{"compound": "Ba₂BiInS₅", "space_group": "No. 36", "system": "on the r2SCAN+rVV10 structure", "method": "r²SCAN0", "theoretical E_g (direct) [eV]": 3.66}
{"compound": "Tm3GaO6", "space_group": "Cmc21", "method": "HSE06 hybrid DFT", "remark": "4f levels left out", "theoretical E_g (direct) [eV]": 5.46}
{"compound": "RhAsTe", "space_group": "No. 29", "method": "HSE06 hybrid DFT", "theoretical E_g (direct) [eV]": 1.37, "theoretical SOC-corrected band gap [eV]": 0.87, "theoretical minimum vertical band gap in the presence of SOC [eV]": 1.27}
{"compound": "BaDyIO₆", "space_group": "No. 149", "method": "r2SCAN meta-GGA", "remark": "4f levels left out", "theoretical E_g (direct) [eV]": 2.96, "theoretical SOC-corrected band gap [eV]": 2.95, "theoretical minimum vertical band gap in the presence of SOC [eV]": 2.95}
{"compound": "BaCaB₂O₅", "space_group": "No. 14", "method": "r2SCAN meta-GGA", "theoretical E_g (direct) [eV]": 5.18}
{"compound": "KLaReTcO₆", "space_group": "No. 11", "method": "HSE06 hybrid DFT", "theoretical E_g (direct) [eV]": 2.13, "density [g/cm³]": 7.48, "energy relative to competing phases [meV/atom]": 47}
{"compound": "KSeO₂F", "space_group": "No. 11", "method": "HSE06 hybrid DFT", "theoretical E_g (direct) [eV]": 4.90, "theoretical SOC-corrected band gap [eV]": 4.88}
{"compound": "SrGa₂Sb₂O₇", "space_group": "No. 155", "method": "HSE06 hybrid DFT", "theoretical E_g (direct) [eV]": 4.55, "theoretical SOC-corrected band gap [eV]": 4.26}
{"compound": "Li₂CoCrO₄", "space_group": "No. 10", "method": "HSE06 hybrid DFT", "theoretical E_g (direct) [eV]": 3.80}
{"compound": "CsCoPdF₆", "space_group": "No. 74", "method": "HSE06 hybrid DFT", "theoretical E_g (direct) [eV]": 1.94}
{"compound": "NaClF₆", "space_group": "No. 12", "method": "HSE06 hybrid DFT", "theoretical E_g (direct) [eV]": 4.14, "theoretical SOC-corrected band gap [eV]": 4.10}
{"compound": "KNa2NiO2", "space_group": "I4/mmm", "method": "HSE06 hybrid DFT", "theoretical E_g (direct) [eV]": 3.00}
{"compound": "BaSrMgSe₃", "space_group": "No. 62", "method": "HSE06 hybrid DFT", "theoretical E_g (direct) [eV]": 3.03, "theoretical SOC-corrected band gap [eV]": 2.92, "theoretical minimum vertical band gap in the presence of SOC [eV]": 2.92}
{"compound": "CeZr2GeO8", "space_group": "I-42m", "method": "HSE06 hybrid DFT", "theoretical E_g (direct) [eV]": 3.52, "theoretical SOC-corrected band gap [eV]": 3.34, "theoretical minimum vertical band gap in the presence of SOC [eV]": 3.34}
{"compound": "Pb₆MoO₆(BO₃)₂", "space_group": "No. 63", "method": "r²SCAN+rVV10", "theoretical E_g (direct) [eV]": 2.39, "theoretical SOC-corrected band gap [eV]": 2.31}
{"compound": "Sr₄NiO₆", "space_group": "No. 167", "method": "HSE06 hybrid DFT", "theoretical E_g (direct) [eV]": 2.89, "theoretical SOC-corrected band gap [eV]": 2.89}
{"compound": "C₉H₈O₂S", "space_group": "No. 4", "method": "HSE06 hybrid DFT", "theoretical E_g (direct) [eV]": 4.34, "theoretical SOC-corrected band gap [eV]": 4.28}
{"compound": "C13H15N3S", "space_group": "Cc", "method": "HSE06 hybrid DFT", "theoretical E_g (direct) [eV]": 3.62, "theoretical SOC-corrected band gap [eV]": 3.59}
{"compound": "arsenopyrite-type RuSbTe", "space_group": "P21/c", "method": "GW (G0W0 from r²SCAN)", "theoretical E_g (direct) [eV]": 1.07, "quasiparticle weight at the valence band maximum": 0.75, "quasiparticle renormalization factor Z at the CBM": 0.74, "theoretical SOC-corrected band gap [eV]": 0.91, "theoretical minimum vertical band gap in the presence of SOC [eV]": 1.07, "observed": "band gap 0.5 eV (thermal gap, from data above 500 K, resistivity vs temperature), band gap 0.5 eV"}
{"compound": "RbClO₂", "space_group": "No. 63", "method": "HSE06 hybrid DFT", "theoretical E_g (direct) [eV]": 4.75, "theoretical SOC-corrected band gap [eV]": 4.23}
{"compound": "Ca₃SnSi₂O₉", "space_group": "No. 14", "method": "HSE06 hybrid DFT", "theoretical E_g (direct) [eV]": 5.53, "theoretical SOC-corrected band gap [eV]": 5.49, "density [g/cm³]": 3.78, "energy relative to competing phases [meV/atom]": -4}
{"compound": "FeAl2O4", "space_group": "Fd-3m", "method": "r²SCANh", "theoretical E_g (direct) [eV]": 2.51}
{"compound": "Cr₃(P₂O₇)₂", "space_group": "No. 2", "method": "HSE06 hybrid DFT", "theoretical E_g (direct) [eV]": 3.04}
{"compound": "Cs₃Bi₂Br₉ perovskite", "system": "on the r2SCAN+rVV10 structure", "method": "CAM-B3LYP", "theoretical E_g (direct) [eV]": 5.62, "observed": "optical gap 2.84 eV (spectroscopic ellipsometry)"}